Experiments find that Tm3Rh2In4 (P-6, Z = 1, Guinier powder XRD) has a conventional cell volume of 194.2 Å³.
Experiments find that UN (rock-salt, Fm-3m, 8 atoms per cell) has a conventional cell volume of 117.6 Å³.
Experiment gives Ni2MnSn (L21, Fm-3m, Z = 4, 298 K) a conventional cell volume of 221.8 Å³.
Experiment gives BaEr2NiO5 (Immm, 18 atoms per cell, 294 K, diffraction) a conventional cell volume of 242.5 Å³.
Experiments find that CsPbBr3 (perovskite, Pm-3m, Z = 1, high-temperature form) has a conventional cell volume of 202.7 Å³.
Experiment gives PbO (litharge, P4/nmm, 4 atoms per cell) a conventional cell volume of 79.31 Å³.
Experiments find that CuAlCl4 (P-42c, Z = 2, single crystal, single-crystal X-ray diffraction) has a conventional cell volume of 299.4 Å³.
Experiment gives YAl2Pt5 (I4/mmm, Z = 2, polycrystal, Guinier powder X-ray diffraction) a conventional cell volume of 248.2 Å³.
Experiments find that UO2 (Fm-3m, 12 atoms per cell, ceramic, undoped pellet, from (311) reflection, X-ray diffraction) has a conventional cell volume of 163.8 Å³.
Experiment gives H5C2NO (R3c, hexagonal axes, Z = 18, diffraction) a conventional cell volume of 1563 Å³.
Experiment gives Sm2Zr2O7 (Fd-3m, Z = 8, polycrystal, 295 K, synchrotron X-ray diffraction) a conventional cell volume of 1190 Å³.
Experiments find that LuNiC2 (Amm2, 8 atoms per cell, 295 K, powder X-ray diffraction) has a conventional cell volume of 92.49 Å³.